DFT results

r²SCAN gives TeO3 (P6322) a largest linear electro-optic coefficient of 0.41 pm/V, a maximum electro-optic figure of merit n³r of 4.58 pm/V and a max. EO figure of merit n³r/εr (εr parallel to the field) of 0.41 pm/V. r²SCAN gives Ta9NbO25 (I-4) a largest linear electro-optic coefficient of 0.57 pm/V, a maximum electro-optic figure of merit n³r of 5.67 pm/V and a max. EO figure of merit n³r/εr (εr parallel to the field) of 0.17 pm/V. r²SCAN gives cesium iodate (CsIO3) (R3m) a largest linear electro-optic coefficient of 4.65 pm/V, a maximum electro-optic figure of merit n³r of 25.8 pm/V and a max. EO figure of merit n³r/εr (εr parallel to the field) of 4.19 pm/V. r²SCAN predicts that InAlN2 (I-42d) has a largest linear electro-optic coefficient of 0.84 pm/V, a maximum electro-optic figure of merit n³r of 11.1 pm/V and a max. EO figure of merit n³r/εr (εr parallel to the field) of 1.10 pm/V. r²SCAN predicts that HfZr3O8 (I-42m) has a largest linear electro-optic coefficient of 0.50 pm/V, a maximum electro-optic figure of merit n³r of 5.43 pm/V and a max. EO figure of merit n³r/εr (εr parallel to the field) of 0.20 pm/V. r2SCAN and r2SCAN+rVV10 gives AlSiAsS (P3m1) a largest linear electro-optic coefficient of 2.00 pm/V, a maximum electro-optic figure of merit n³r of 29.9 pm/V and a max. EO figure of merit n³r/εr (εr parallel to the field) of 4.22 pm/V. r²SCAN gives Ba2NbO(PO4)2F (P2_1) a largest linear electro-optic coefficient of 1.51 pm/V, a maximum electro-optic figure of merit n³r of 7.67 pm/V and a max. EO figure of merit n³r/εr (εr parallel to the field) of 0.75 pm/V. r2SCAN and r2SCAN+rVV10 predicts that TeSe5 (C2) has a largest linear electro-optic coefficient of 15.8 pm/V, a maximum electro-optic figure of merit n³r of 566 pm/V and a max. EO figure of merit n³r/εr (εr parallel to the field) of 39.7 pm/V. r2SCAN and r2SCAN+rVV10 gives C11H10Cl2N4OZn (Fdd2) a largest linear electro-optic coefficient of 3.87 pm/V, a maximum electro-optic figure of merit n³r of 17.6 pm/V and a max. EO figure of merit n³r/εr (εr parallel to the field) of 4.52 pm/V. r²SCAN gives BiCuPtS3 (P212121) a largest linear electro-optic coefficient of 3.76 pm/V, a maximum electro-optic figure of merit n³r of 261 pm/V and a max. EO figure of merit n³r/εr (εr parallel to the field) of 8.66 pm/V. r2SCAN and r2SCAN+rVV10 predicts that AgAlP2Se6 (C2) has a largest linear electro-optic coefficient of 4.05 pm/V, a maximum electro-optic figure of merit n³r of 111 pm/V and a max. EO figure of merit n³r/εr (εr parallel to the field) of 8.11 pm/V. r2SCAN and r2SCAN+rVV10 predicts that MgCdTe2 (I-42d) has a largest linear electro-optic coefficient of 4.26 pm/V, a maximum electro-optic figure of merit n³r of 62.8 pm/V and a max. EO figure of merit n³r/εr (εr parallel to the field) of 7.27 pm/V. r2SCAN and r2SCAN+rVV10 gives TlAgTeO3 (Iba2) a largest linear electro-optic coefficient of 1.94 pm/V, a maximum electro-optic figure of merit n³r of 24.5 pm/V and a max. EO figure of merit n³r/εr (εr parallel to the field) of 1.69 pm/V. r²SCAN predicts that paratellurite (tellurium dioxide) has a largest linear electro-optic coefficient of 0.51 pm/V, a maximum electro-optic figure of merit n³r of 5.92 pm/V and a max. EO figure of merit n³r/εr (εr parallel to the field) of 0.30 pm/V. r²SCAN gives MgCd2S3 (Cmc21) a largest linear electro-optic coefficient of 2.16 pm/V, a maximum electro-optic figure of merit n³r of 22.6 pm/V and a max. EO figure of merit n³r/εr (εr parallel to the field) of 2.72 pm/V. r2SCAN and r2SCAN+rVV10 predicts that copper indium diselenide (CuInSe2) (I-42m) has a largest linear electro-optic coefficient of 4.93 pm/V, a maximum electro-optic figure of merit n³r of 90.5 pm/V and a max. EO figure of merit n³r/εr (εr parallel to the field) of 8.16 pm/V. r²SCAN predicts that lanthanum orthotellurate (La2TeO6) (P2_12_12_1) has a largest linear electro-optic coefficient of 0.94 pm/V, a maximum electro-optic figure of merit n³r of 7.06 pm/V and a max. EO figure of merit n³r/εr (εr parallel to the field) of 0.51 pm/V. r²SCAN gives La2Cu2O2TeSe (P4mm) a largest linear electro-optic coefficient of 0.99 pm/V, a maximum electro-optic figure of merit n³r of 19.3 pm/V and a max. EO figure of merit n³r/εr (εr parallel to the field) of 0.97 pm/V. r²SCAN gives Sr7CaPt2O12 (R32) a largest linear electro-optic coefficient of 0.42 pm/V, a maximum electro-optic figure of merit n³r of 3.51 pm/V and a max. EO figure of merit n³r/εr (εr parallel to the field) of 0.26 pm/V. r2SCAN and r2SCAN+rVV10 gives Mg2HgSe3 (Cc) a largest linear electro-optic coefficient of 8.47 pm/V, a maximum electro-optic figure of merit n³r of 116 pm/V and a max. EO figure of merit n³r/εr (εr parallel to the field) of 10.8 pm/V. r²SCAN gives c-boron arsenide a largest linear electro-optic coefficient of 0.50 pm/V, a maximum electro-optic figure of merit n³r of 14.1 pm/V, a max. EO figure of merit n³r/εr (εr parallel to the field) of 1.51 pm/V and a real part of the refractive index of 3.053. Experimentally, it has a refractive index of 3.04 (at 908 nm, Fabry-Perot interference). r2SCAN and r2SCAN+rVV10 gives defect chalcopyrite HgGa2Se4 (I-4) a largest linear electro-optic coefficient of 6.32 pm/V, a maximum electro-optic figure of merit n³r of 132 pm/V and a max. EO figure of merit n³r/εr (εr parallel to the field) of 10.7 pm/V. r2SCAN and r2SCAN+rVV10 gives zinc-blende indium phosphide (F-43m) a largest linear electro-optic coefficient of 2.79 pm/V, a maximum electro-optic figure of merit n³r of 83.4 pm/V, a max. EO figure of merit n³r/εr (εr parallel to the field) of 6.67 pm/V and a real part of the refractive index of 3.102. When it is measured, the refractive index is 3.29 (at 1000 nm). r²SCAN predicts that RhSbSe (P2_13) has a largest linear electro-optic coefficient of 0.44 pm/V, a maximum electro-optic figure of merit n³r of 38.2 pm/V, a max. EO figure of merit n³r/εr (εr parallel to the field) of 1.53 pm/V and a real part of the refractive index of 4.435.